CrB-type niobium monoboride, ε_biax = +4.5% in the (010) plane | r2SCAN+SOC | cell volume per atom 12.3 Å^3/atom; vs observed: unstrained NbB (Cmcm): volume 11.39 Å³/atom (diffraction)
Tl2GeClBr3 in Immm | AM05 | cell volume per atom 33.0 Å^3/atom
orthorhombic GeS₂ (germanium disulfide) in Fdd2, no. 43, [010] axis strained uniaxially by -1.6% | r²SCAN (remark: doubtful: it relaxed to a cell whose proportions differ from the given one's by over 8%) | cell volume per atom 26.5 Å^3/atom; vs observed: unstrained GeS2 (Fdd2): volume 24.82 Å³/atom (diffraction)
MnSnF4 in I41md | r2SCAN+U | cell volume per atom 15.9 Å^3/atom